Calculated properties

C$_2$H$_6$MnO$_6$P$_2$ (space group #2) was studied in r²SCAN+rVV10, where its magnetic moment at the Mn site equals 4.17 Bohr magnetons.
Ti$_4$NbRh$_5$ (space group #123) was studied in r2SCAN, where its plasma frequency equals 3.89 eV, its rms Fermi velocity ⟨v_F²⟩^(1/2) equals 3.70 ×10⁵ m/s, its electrical resistivity times electron MFP equals 14.4 ×10⁻¹⁶ Ω m², its minimum plasma frequency equals 2.35 eV, its Drude plasma energy (maximum over directions) equals 4.47 eV and its resistivity–mean free path product along the best axis equals 11.2 ×10⁻¹⁶ Ω m².
Within r2SCAN, BaCa3Au4 (space group P4/mmm) is found to have an interband ε$_2$ at 0.5 eV of 49, an interband ε$_2$ at 0.75 eV of 24, an interband ε$_2$ at 1 eV of 10, an interband ε$_2$ at 1.25 eV of 6.7, an interband ε$_2$ at 1.5 eV of 5.2 and an interband ε$_2$ at 2 eV of 4.5.
Within r²SCAN with hybrid band edges, 4H-SiC with an a-SiO$_{1.22}$N$_{0.52}$ overlayer (remark: a learned potential made the glass) is found to have a barrier height for holes going from the semiconductor to the insulator of 0.978 eV.
Al$_3$CrS$_6$ (space group #146) was studied in r2SCAN, where its Pugh's ratio B/G equals 1.53, its longitudinal sound velocity equals 6.96 km/s, its speed of sound (transverse waves) equals 4.11 km/s, its mean sound speed equals 4.56 km/s, its Debye temperature (Θ$_D$) equals 521 K and its κ$_{min}$ equals 1.2 W/m·K.
Within r2SCAN, Y$_5$In$_2$Bi (space group #140) is found to have a Curie point T$_c$ of 158 K, a molecular-field ordering temperature of 210 K, a Weiss temperature θ$_W$ of 210 K and a magnon energy bandwidth of 427 meV.
Within vdW-DF3-opt1, WRu$_3$Al$_2$ (space group #123) (+2% (100) biaxial strain) is found to have an electronic DOS in a window of about ±0.2 eV centered on the Fermi energy of 0.536 states/eV per atom.
Fe3Ni12Ru (space group P4/mmm) was studied in r2SCAN, where its magnetization M equals 1.27 Bohr magnetons per atom.
SrZn(SeO$_4$)$_2$ (space group #148) was studied in r2SCAN, where its max. polar LO freq. equals 915 cm-1.
SnS$_2$ (space group #72) was studied in LDA, where its lowest optical-branch frequency at the BZ center (negative for an imaginary mode) equals 57.72 cm-1.
Within r2SCAN, Cs2NiCdH6 (space group Fm-3m) is found to have an energy above the ground-state hull of 78 meV atom⁻¹, a cohesive energy per atom of 2.27 eV per atom and a mass density of 4.24 g/cm^3.
KGaSSe (space group #160) (at the lattice parameters of TlGaSSe) was studied in r²SCAN+D3(BJ), where its lowest optical-branch frequency at the BZ center (negative for an imaginary mode) equals -110.3 cm-1.
CaY$_2$InO (space group #123) was studied in LDA, where its V/N equals 20.5 Å^3/atom.
Within r²SCAN+rVV10, Na$_2$CdSnSe$_4$ (space group #82) is found to have a conduction-band effective mass of 0.27 mₑ.
Within HSE06 + SOC, electrons in LiBaB3S6 (space group Cc) is found to have a Seebeck coefficient at 300 K and a carrier concentration of 1e+18 cm⁻³ of -661 μV/K, a Seebeck coefficient at 300 K and a carrier concentration of 1e+19 cm⁻³ of -462 μV/K, a Seebeck coefficient at 300 K and a carrier concentration of 1e+20 cm⁻³ of -266 μV/K and a Seebeck coefficient at 300 K and a carrier concentration of 1e+21 cm⁻³ of -77 μV/K.
Within r²SCAN+rVV10, the YAlO$_3$(001) (orthorhombic perovskite type)–Rh(111) interface (remark: this method failed a lab check: a work of adhesion's change between two substrates) is found to have a W$_{sep}$ of 1.71 J/m2, a work of adhesion (capped at twice the metal surface energy) of 1.71 J/m2 and a contact angle θ of 111 °.
Within r²SCAN+rVV10 and r²SCAN, K2SmP2S7 (space group C2) is found to have a C44 of 1.0 GPa, a C55 of 2.8 GPa, a C66 of 14.6 GPa, a C15 of 3.8 GPa, a C25 of 2.9 GPa and a C35 of 3.8 GPa.
MgHf$_3$In$_4$ (space group #53) was studied in r2SCAN, where its N(E$_F$) with SOC equals 0.50 per eV per atom.
Within rMS-RPBEl, NpB$_2$ (space group #191) is found to have a V/N of 10.5 Å^3/atom. Experimentally, it has a volume of 11.49 Å³/atom (diffraction).
Within r2SCAN, LaMnAs$_2$ (space group #139) is found to have a largest sphere-integrated spin magnetisation of 3.82 Bohr magnetons.
Electrons in CaBi2HfO6 (space group R3) was studied in HSE06 + SOC, where its Seebeck coefficient at 600 K and a carrier concentration of 1e+18 cm⁻³ equals -655 μV/K, its Seebeck coefficient at 600 K and a carrier concentration of 1e+19 cm⁻³ equals -457 μV/K, its Seebeck coefficient at 600 K and a carrier concentration of 1e+20 cm⁻³ equals -262 μV/K and its Seebeck coefficient at 600 K and a carrier concentration of 1e+21 cm⁻³ equals -92 μV/K.
amorphous Se-S-Sn (19 at.% S and 7 at.% Sn, balance Se) was studied in r²SCAN+rVV10 (remark: a learned potential made the glass), where its ρ equals 3.950 g/cm^3, its Young modulus equals 11.281 GPa, its average coordination number Z equals 2.153, its mean bond length ⟨d⟩ equals 2.365 Å and its formation energy per atom equals 0.025 eV per atom.
Ag$_2$ZnAuCl$_6$ (space group #1) was studied in r²SCAN+rVV10, where its conduction-band effective mass equals 19.00 mₑ.
Within r2SCAN, LiTiTa$_3$N$_5$ (space group #12) is found to have a V/N of 10.0 Å^3/atom.
Ba$_2$BeN$_2$ (space group #139) was studied in r²SCAN+D4 (remark: without LO-TO splitting), where its top zone-centre optical mode equals 1202 cm-1.
Within r2SCAN, Ba$_2$In$_2$Sn$_7$ (space group #12) is found to have a principal EFG component V$_{zz}$ at the Ba site of -2.19 ×10²¹ V/m², an EFG asymmetry parameter η at the Ba site of 0.43, a magnitude of C$_Q$(Ba) of 12.5 MHz, a highest Ba NQR frequency of 6.45 MHz, a principal EFG component V$_{zz}$ at the In site of 10.6 ×10²¹ V/m² and an EFG asymmetry parameter η at the In site of 0.40.
Within r2SCAN, FrYSe2 (space group R-3m) (-1.6% uniaxial strain along [11-20]) is found to have a strain energy E$_s$ of 1.536 meV atom⁻¹ and a uniaxial stress (tension positive) of -0.928 GPa.
Within r²SCAN+rVV10 on a learned potential's paths, strontium vacancy migration in Sr$_3$In$_2$Bi$_4$ (space group #15) (path: the easiest) is found to have a migration barrier E$_m$ of 0.58 eV.
Within r²SCAN+rVV10, the (001) surface plane of Cs$_4$Na$_3$CaBiTe$_3$ (space group #12) is found to have a surface ionization potential (semilocal DFT) of 2.13 eV and a surface χ (semilocal DFT) of 0.35 eV.
Within r2SCAN, Pb$_2$Sn$_2$MgCdS$_6$ (space group #5) is found to have a V/N of 23.6 Å^3/atom.
Within r²SCAN + SOC, NaCuSe (space group #129) (remark: The undoped crystal's own electrons and holes change the coefficient by 10 μV/K or more up to 10¹⁸ per cm³ at 600 K and up to 10¹⁹ at 900 K, and the second set's often at heavier doping and lower temperature too. Those values, of which some even have their sign reversed, hang on the gap, and on giving electrons and holes the same relaxation time. r2SCAN usually makes a gap too narrow. HSE06 gives these bands a gap of 1.16 eV) is found to have a thermopower S (undoped, a direction, 300 K) of -579 μV/K, a thermopower S (undoped, a direction, 600 K) of -273 μV/K, a thermopower S (undoped, a direction, 900 K) of -174 μV/K, an undoped thermopower at 300 K with ∇T along c of -842 μV/K, an undoped thermopower at 600 K with ∇T along c of -450 μV/K and an undoped thermopower at 900 K with ∇T along c of -321 μV/K.
NbCrIr$_2$ (space group #123) was studied in r²SCAN + SOC, where its Cr orbital magnetic moment (spin quantization axis along b) equals 0.042 Bohr magnetons.